DFT results

With r²SCAN, we obtain for Y3Mg2In (P4/mmm) a V/N of 27 Å3/atom.
Calculations on manganese zinc carbide (Mn3ZnC) (Pm-3m) with r²SCAN yield a V/N of 13 Å3/atom.
Calculations on C12H10N2NiO4 (C2/c) with r2SCAN+rVV10 yield a V/N of 11 Å3/atom.
Calculations on lutetium scandium indium nitride (LuSc2InN4) (I4/mmm) with PBEsol yield a V/N of 12 Å3/atom.
Calculations on Ba12Ag6Sn intermetallic (Im-3) with r²SCAN yield a V/N of 42 Å3/atom.
With r2SCAN+U+rVV10, we obtain for chervetite (V2Pb2O7) a V/N of 15 Å3/atom. Experiment gives it a volume of 14.87 Å³/atom (diffraction).
With PBEsol, we obtain for TiRu2Ni3Al4 intermetallic (P4mm) a V/N of 13 Å3/atom.
Calculations on FrBrCl3 (P1) with r2SCAN+rVV10 yield a V/N of 35 Å3/atom.
With r2SCAN+rVV10, we obtain for Hg2GeSe (Pmn2_1) a V/N of 25 Å3/atom.
With r2SCAN+U+rVV10, we obtain for thallium strontium iron bromide (Tl2SrFeBr6) (P-1) a V/N of 32 Å3/atom.
With r²SCAN, we obtain for NiPdSn4 intermetallic (P4/mmm) a V/N of 21 Å3/atom.
With HSE06+D3, we obtain for GaTlSSe (P6_3mc) (uniaxial [11-20] strain of +3.6%) a V/N of 27 Å3/atom.
With r2SCAN+rVV10, we obtain for ReTe2Cl4 (I-4) a V/N of 28 Å3/atom.
Calculations on calcium yttrium niobium oxide (Ca2YNbO6) (P2_1/c) with r²SCAN yield a V/N of 13 Å3/atom.
Calculations on SnP4S7 (P-3m1) with SCAN+rVV10 yield a V/N of 18 Å3/atom.
With r²SCAN, we obtain for hafnium tantalum boride (HfTaB4) (P6/mmm) a V/N of 9 Å3/atom.
With LDA, we obtain for Au3AgZn2 intermetallic (P4/mmm) a V/N of 15 Å3/atom.
With r²SCAN, we obtain for strontium nickel neptunium sulfide (Sr2NiNpS5) (Cmc2_1) a V/N of 24 Å3/atom.
Calculations on plutonium nickel arsenide (PuNiAs) (P6_3/mmc) with r²SCAN yield a V/N of 19 Å3/atom.
With PBEsol, we obtain for Y2SiO5 (Pnma) a V/N of 15 Å3/atom. As measured, Y2SiO5 (C2/c) has a volume of 13.83 Å³/atom (diffraction).
Calculations on FeB-type TiSi with PET-OMAD-S (machine-learned potential) yield a V/N of 15 Å3/atom.
Calculations on copper nickel selenide (Cu3NiSe4) (P-43m) with AM05 yield a V/N of 19 Å3/atom.
With r²SCAN, we obtain for IrRhZnGa intermetallic (F-43m) (-1.5% (110) biaxial strain) a V/N of 13 Å3/atom.
Calculations on cesium nickel actinium fluoride (CsNiAcF6) (Imma) with r2SCAN+U yield a V/N of 18 Å3/atom.